We ran revPBE+D3(BJ) on rock-salt magnesium sulphide (space group No. 225) (+3% uniaxial strain along [001]) and found that its volume per atom is 17 Å3/atom. Experiment gives unstrained MgS (Fm-3m) a volume of 17.61 Å³/atom (diffraction). When caesium antimonide (space group No. 194) is calculated with PBEsol (remark: doubtful: the gap is so narrow that the bands may be crossed or inverted), the computed E$_g$ is 0.1 eV. Experiment gives Cs3Sb (phase not stated) a band gap of 1.6 eV (direct). We ran GFN1-xTB (tight binding) on Al$_3$PAs$_2$ (space group No. 156) and found that its lowest zone-center optical phonon frequency (negative if imaginary) is 45.71 1/cm. We ran PBEsol on HfNbTi$_2$O$_8$ (space group No. 35) and found that its density of electronic states g(E) within roughly 0.4 eV on either side of the Fermi level is 0.347 states/eV per atom, its spin polarisation in the vicinity of the Fermi level is 37.49 % and its largest on-site spin moment is 0.278 Bohr magnetons. When LiSbS2 (space group Pnma) is calculated with r²SCAN, the volume per atom is 22 Å3/atom. We ran phonons alone in r²SCAN, at 300 K on ScAu$_2$ (space group No. 139) and found that its electronic mean free path ℓ at T = 300 K calculated with r²SCAN is 16.7 nm. When iron dioxide (space group No. 61) is calculated with r²SCAN+U, the shear modulus of elasticity is 75 GPa and the Young's modulus is 199 GPa. When BaHgGeS$_4$ (space group No. 40) is calculated with PBE, the theoretical density is 4.60 g/cm^3, the decomposition energy (negative if stable) is -17 meV per atom and the crystal binding energy relative to isolated atoms is 3.46 eV atom⁻¹.